Simulation summary

tungsten trichloride in No. 148
functional: r2SCAN+U
largest atomic magnetic moment: 1.91 μB
volume magnetization μ_0M: 0.00 T
energetic preference for ferromagnetism over the lowest-lying alternative ordering: -21 meV per magnetic atom

fergusonite holmium orthotantalate in No. 15
functional: HSE06
remark: 4f levels left out
calculated direct band gap: 5.91 eV

ThRhGa in No. 189
functional: r2SCAN
volume: 20.3 Å³ per atom

rock-salt AgCl in Fm-3m, started as rocksalt
functional: WC
volume: 20.5 Å³ per atom
experiment: volume 21.33 Å³/atom (diffraction)

ordered Ga0.5Al0.5N in No. 123, -2% uniaxial strain along [001]
functional: PBEsol
average transverse strain: 0.649 %

B1 yttrium mononitride
functional: r2SCAN+rVV10
density: 5.87 g/cm^3
ΔE vs. competing phases: -345 meV/atom
crystal binding energy relative to isolated atoms: 6.61 eV atom⁻¹
experiment: density 5.9 g/cm³ (cubic, theoretical density), cohesive energy 1197 kJ/mol (heats of formation)

TlTaKrCl6 in No. 216
functional: an optimally tuned hybrid (PBE-based)
tuned fraction of short-range exact exchange: 38.3 %
spread of the Wannier function used for tuning: 1.47 Å²

HfPt3Si4 in No. 6
functional: r2SCAN
volume: 16.0 Å³ per atom